DFT results

## Ba<sub>4</sub>ZnCuO<sub>6</sub> in #12
LMBJ results
maximum local spin moment: 0.653 Bohr magnetons

## C<sub>8</sub>H<sub>28</sub>F<sub>6</sub>N<sub>2</sub>O<sub>4</sub>V<sub>2</sub> in #2, at 0.5 gigapascals
rVV10 results
maximum local spin moment: 0.750 Bohr magnetons

## NbFeS<sub>5</sub> in #11
HSE06 hybrid DFT results
remark: doubtful: the cell's symmetry or starting geometry may have kept it from a lower structure
maximum local spin moment: 1.456 Bohr magnetons

## CrAs<sub>2</sub> (chromium diarsenide) in #34, at 7.5 gigapascals
HSE06 hybrid DFT results
maximum local spin moment: 2.849 Bohr magnetons

## FeCuO<sub>3</sub> in #148
rev-vdW-DF2 results
maximum local spin moment: 1.706 Bohr magnetons

## VSnTaS<sub>6</sub> in #8
HSE06+D3(BJ) results
maximum local spin moment: 1.778 Bohr magnetons

## Pb<sub>2</sub>FeNbO<sub>6</sub> in #225, uniaxial strain ∥ [110]: +2.4%, transverse dimensions constant
r2SCAN meta-GGA results
remark: not the ground state
maximum local spin moment: 4.139 Bohr magnetons
strain energy: 5.855 meV per atom
uniaxial stress σ (positive in tension): 6.369 GPa
experimental value: unstrained PbFe0.5Nb0.5O3 (alloy, rhombohedral perovskite, R3): ordered moment = 2.55 μB (polycrystal, for Fe, 4.2 K, neutron diffraction)

## BaRhSO<sub>6</sub> in #149, [0001]–[11-20] shear strain: +0.75%
r2SCAN meta-GGA results
maximum local spin moment: 0.561 Bohr magnetons
strain energy: -2.575 meV per atom
shear stress σ<sub>s</sub>: 0.064 GPa

## ZnVO<sub>3</sub> (0 0 1) surface in #2, 10.0 Å thin film
r2SCAN+rVV10 results
maximum local spin moment: 0.802 Bohr magnetons

## SrVF<sub>6</sub> in #166, under biaxial strain of +1% in the (11-20) plane
revTPSS results
maximum local spin moment: 0.921 Bohr magnetons

## CrRu<sub>2</sub>Si in #166
r2SCAN meta-GGA results
maximum local spin moment: 2.297 Bohr magnetons

## La<sub>2</sub>NiTiO<sub>6</sub> in #148
HSE06 hybrid DFT results
remark: not the ground state
maximum local spin moment: 1.734 Bohr magnetons
experimental value: La2NiTiO6 (P21/c): ordered moment = 2.05 μB (for Ni, 1.5 K, neutron powder diffraction)

## YVO3 in Pnma, (001) surface, 5.2 Å film
HSE06 hybrid DFT results
maximum local spin moment: 1.534 Bohr magnetons

## H<sub>4</sub>CrO<sub>2</sub>Cl<sub>2</sub> in #12, ++− spin pattern
PBE0 results
maximum local spin moment: 3.697 Bohr magnetons
E − E(FM start): -7.074 meV per Cr atom

## CoO (cobalt(II) oxide) in #186, (10-10) face, 4.7 Å thin film
HSE06 hybrid DFT results
remark: not the ground state
maximum local spin moment: 2.612 Bohr magnetons

## NaLi<sub>2</sub>CrO<sub>4</sub> in #121
SCAN results
maximum local spin moment: 0.953 Bohr magnetons

## cobaltkieserite (H<sub>2</sub>CoSO<sub>5</sub>)
DFT (PBEsol) results
maximum local spin moment: 2.514 Bohr magnetons

## CaNi<sub>4</sub>O<sub>8</sub> in #166, under biaxial strain of +1% in the (0001) plane
HSE06 hybrid DFT results
maximum local spin moment: 1.702 Bohr magnetons

## Lu2Mn2O7 in Fd-3m, at 4 GPa
r2SCAN meta-GGA results
maximum local spin moment: 2.888 Bohr magnetons

## MgMn<sub>3</sub>SeTe<sub>3</sub> in #38
r2SCAN meta-GGA results
remark: not the ground state
maximum local spin moment: 4.497 Bohr magnetons

## Cs<sub>2</sub>NpI<sub>6</sub> in #225
r2SCAN meta-GGA results
maximum local spin moment: 3.264 Bohr magnetons

## Cs<sub>2</sub>V<sub>5</sub>O<sub>13</sub> in #107
r2SCAN meta-GGA results
maximum local spin moment: 0.602 Bohr magnetons

## Ba<sub>3</sub>IrO<sub>6</sub>, (010)-oriented slab, thickness: approx. 12 Å, indexing: ordered cell, substitution: Se for outermost O
HSE06 hybrid DFT results
maximum local spin moment: 1.369 Bohr magnetons

## NiPO4 in I41/a, no. 88, under 6 GPa pressure
PBEsol+SOC results
maximum local spin moment: 1.738 Bohr magnetons
max. abs. orbital moment on a single atom: 0.161 Bohr magnetons